DFT results

With HSE06 with spin–orbit coupling, we obtain for Ca$_5$Al$_2$Sb$_6$ (Pbam) a σ$_{aa}$/τ at zero doping and T = 300 K of 1.4e-05 ×10¹⁸ per Ω m s, a σ$_{aa}$/τ at zero doping and T = 600 K of 0.0069 ×10¹⁸ per Ω m s, a σ$_{aa}$/τ at zero doping and T = 900 K of 0.068 ×10¹⁸ per Ω m s, an undoped electrical conductivity over relaxation time along the b axis at 300 K of 7.6e-05 ×10¹⁸ per Ω m s, an undoped electrical conductivity over relaxation time along the b axis at 600 K of 0.038 ×10¹⁸ per Ω m s and an undoped electrical conductivity over relaxation time along the b axis at 900 K of 0.33 ×10¹⁸ per Ω m s.
Calculations on Ag$_2$HgSnTeSe$_3$ (Cm) with r2SCAN with spin–orbit coupling (remark: The undoped crystal's own electrons and holes change the coefficient by 10 μV/K or more up to 10¹⁹ per cm³ at 300 K, up to 10²⁰ at 600 K and up to 10²⁰ at 900 K, and the second set's often at heavier doping and lower temperature too. Those values, of which some even have their sign reversed, hang on the gap, and on giving electrons and holes the same relaxation time. r2SCAN can close a real gap. HSE06 gives these bands a gap of 0.23 eV) yield a σ/τ at zero doping and T = 300 K of 0.68 ×10¹⁸ per Ω m s, a σ/τ at zero doping and T = 600 K of 2.0 ×10¹⁸ per Ω m s and a σ/τ at zero doping and T = 900 K of 3.8 ×10¹⁸ per Ω m s.
Experimentally, Cu2ZnGeS4 (I-4) has a band gap of 2.07 eV (300 K, optical transmission). With hybrid DFT (HSE06), we obtain for kesterite CZGS a calculated minimum vertical gap between the valence and conduction bands of 1.91 eV and a bandgap calculated with spin–orbit coupling (SOC) of 1.91 eV.
With hybrid DFT (HSE06), we obtain for TlAl3(BO3)4 (R32) a calculated electronic band gap of 3.24 eV.